Computed values

Crystal, Symmetry, Case, Theory, Volume [Å³ per atom], measured
CuAgZn4Al2Se8, Cm, -, DFT-PBEsol, 22.7, -
CdI2-type NiO₂, -, under uniaxial strain of +3% in the [0001] direction, r²SCAN+D3(BJ), 10.0, -
Ge4SnSTe4, R-3m, at 1 GPa, BEEF-vdW, 27.1, -
SrOF, C2/m, -, DFT-r2SCAN, 15.7, -
Ag₂Ga₈Al, C2/m, -, DFT-r2SCAN, 19.0, -
SnTe, Pm3̄m, -, r²SCAN+rVV10, 28.7, SnTe (Fm-3m): volume 31.55 Å³/atom (diffraction)
PuRh2Si2, I4/mmm, -, DFT-r2SCAN, 16.6, -
RbTl₃Cr₂V₂Cl₁₀F₂, P1, -, DFT-r2SCAN, 24.7, -
ScCd₂Sn, P4/mmm, -, DFT-r2SCAN, 21.7, -
Fe₂NiAl₃, P4/mmm, -, DFT-PBEsol, 11.5, -
Be₂Cd₂HgS₅, R3m, -, PET-OMat-S+D3(BJ) (machine-learned potential), 20.4, -
LiSiB, P6₃mc, -, DFT-r2SCAN, 10.3, -
Mg₂CdSe₂S, Cmc2₁, -, DFT-HSE06, 26.0, -
BaGaAsO, P6₃mc, -, DFT-r2SCAN, 23.0, -
Sn₃Si₅C₄Ge₄, Cm, -, DFT-PBEsol, 17.3, -
La₂YRh₄Sn₃, P4̄m2, -, DFT-r2SCAN, 22.4, -
Pt₂Si, I4/mmm, +2.4% (100) biaxial strain, PET-OMat-S (machine-learned potential), 16.0, unstrained Pt2Si (I4/mmm): volume 15.49 Å³/atom (diffraction)
CoCuAl2, P4/mmm, -, PET-OMat-S (machine-learned potential), 12.4, -
AuVS₂, R3̄m, under 5 GPa, DFT-PBEsol, 15.5, AuVS2 (P63/mmc) at ambient pressure: volume 16.49 Å³/atom (diffraction)
TaRuCoGa, F4̄3m, -, MACE-MPA-0 (machine-learned potential), 14.1, -
Y₆Bi₂As₃Te, C2/m, -, r²SCAN+rVV10, 27.3, -
ZrTaSi, P4/nmm, -, DFT-r2SCAN, 18.2, -
GeTeSe, P2₁/m, -, rev-vdW-DF2, 27.0, -
MoRu3Ge2, P4/mmm, -, DFT-PBEsol, 13.7, -